DFT results

crystal	space group	system	functional	computed energy band gap [eV]	experiment
Au3InBi2	P3m1	-	GGA-PBE	0.00	-
Ba4HfO12Ti3	R3m	-	r2SCANh	3.95	-
rock-salt CHf	Fm-3m	+2% biaxial strain in (001), no Poisson relaxation	RPBE	0.00	-
NbReS2Se2	P-6m2	+3% biaxial strain in (0001), no Poisson relaxation	r2SCAN+D3(BJ)	0.00	-
zinc-blende ZnSe	F-43m	+2% biaxial strain in the (001) plane	HSE06@PBE	2.21	unstrained ZnSe (F-43m): band gap 2.69 eV (bulk, UV-Vis absorption)
HNbO4Rb2	P1	-	DD-r2SCANH with spin-orbit coupling	6.82	-
CsFrTe	F-43m	-	HSE	2.36	-
wurtzite OZn	-	(0001) in-plane biaxial strain of -0.8%	PBE0@PBE	3.28	unstrained OZn (hexagonal, P63mc): band gap 3.35 eV
cubic BiLi3	Fm-3m	-	r²SCAN	0.82	band gap 0.7 eV (thermal gap)
Mg2(PO4)(OH)	Pnma	-	evGW0	9.20	-
Cu3S5Se	Cm	-	r2SCAN+rVV10	0.00	-
Ba2SrSi6	C2/m	-	GGA-PBEsol	0.00	-
B1 CaO	-	P = 16 GPa	PBE0@PBE	6.31	CaO (NaCl type, Fm-3m) at ambient pressure: band gap 7.0 eV (approximate value)
BaF6Si	Fm-3m	-	PBE0	9.82	-
GeSi	C2/c	P = 1 GPa	HSE06@PBE	1.05	Si0.5Ge0.5 (alloy, amorphous): optical gap 1.45 eV (film, hydrogenated a-Si,Ge:H, about 50 at.% Ge, glow discharge, Tauc plot)
Al2BiLaO6	P-3m1	-	PW91	2.26	-
TiPdGe	P21/m	-	r²SCAN	0.00	-
GeMgO6Sn4	-	2D slab	r²SCAN	2.88	-
BH4K	F-43m	start: r²SCAN	GW (G0W0@r2SCAN)	9.82	-
AgCNi3	Pm-3m	-	GGA-PBEsol	0.00	-
Be3HgS2Se2	Pmm2	(010) in-plane biaxial strain of +1%	r2SCAN+SOC	1.83	-
Ba3Ge4Te	I4/mcm	-	HSE	0.99	-
ITe	R-3m	-	r²SCAN	0.32	ITe (P-1): band gap 1.1 eV (300 K, thermal activation)
Cu3AsSe4	I-42m	+2% biaxial strain in the (001) plane	RPBE	0.00	unstrained Cu3AsSe4 (I-42m): band gap 0.88 eV (298 K)